{"compound": "tetragonal EuCu2Ge2", "space_group": "I4/mmm", "method": "r2SCAN", "highest phonon frequency [cm-1]": 236, "mean phonon frequency [cm-1]": 141, "Debye temperature of the mean phonon frequency [K]": 270, "widest phonon gap [cm-1]": 14, "zero point energy [meV/atom]": 26.1, "isochoric specific heat at 298 K [J/(g K)]": 0.281}
{"compound": "La2Ti2SiO9", "space_group": "C2/m", "method": "r2SCAN", "highest phonon frequency [cm-1]": 1090, "highest longitudinal phonon frequency at gamma [cm-1]": 1090}
{"compound": "orthorhombic strontium zinc oxide", "space_group": "Pnma", "method": "r2SCAN", "highest phonon frequency [cm-1]": 655, "highest longitudinal phonon frequency at gamma [cm-1]": 655, "mean phonon frequency [cm-1]": 269, "Debye temperature of the mean phonon frequency [K]": 517, "widest phonon gap [cm-1]": 0, "zero point energy [meV/atom]": 50.1}
{"compound": "orthorhombic aluminum tetraoxycarbide", "space_group": "Cmc21", "method": "r2SCAN", "highest phonon frequency [cm-1]": 954, "highest longitudinal phonon frequency at gamma [cm-1]": 954, "mean phonon frequency [cm-1]": 500, "Debye temperature of the mean phonon frequency [K]": 959, "widest phonon gap [cm-1]": 0, "zero point energy [meV/atom]": 92.9}
{"compound": "stibnite-type bismuth sulfide", "method": "r2SCAN+rVV10", "highest phonon frequency [cm-1]": 305, "mean phonon frequency [cm-1]": 157, "Debye temperature of the mean phonon frequency [K]": 300, "widest phonon gap [cm-1]": 0, "zero point energy [meV/atom]": 29.1, "isochoric specific heat at 298 K [J/(g K)]": 0.229}
{"compound": "Zn2Cr3O8", "space_group": "P63mc", "method": "r2SCAN+U", "highest phonon frequency [cm-1]": 716, "mean phonon frequency [cm-1]": 387, "Debye temperature of the mean phonon frequency [K]": 742, "widest phonon gap [cm-1]": 0, "zero point energy [meV/atom]": 72.0, "isochoric specific heat at 298 K [J/(g K)]": 0.577}
{"compound": "monoclinic ZnP2S6", "space_group": "C2/c", "method": "r2SCAN", "highest phonon frequency [cm-1]": 669, "highest longitudinal phonon frequency at gamma [cm-1]": 667, "mean phonon frequency [cm-1]": 266, "Debye temperature of the mean phonon frequency [K]": 511, "widest phonon gap [cm-1]": 43, "zero point energy [meV/atom]": 49.5}
{"compound": "half-Heusler titanium nickel tin", "method": "r2SCAN", "highest phonon frequency [cm-1]": 290, "highest longitudinal phonon frequency at gamma [cm-1]": 290, "mean phonon frequency [cm-1]": 197, "Debye temperature of the mean phonon frequency [K]": 378, "widest phonon gap [cm-1]": 30, "zero point energy [meV/atom]": 36.7, "experiment": "Debye temperature = 417 K (calorimetric, low-temperature specific heat)"}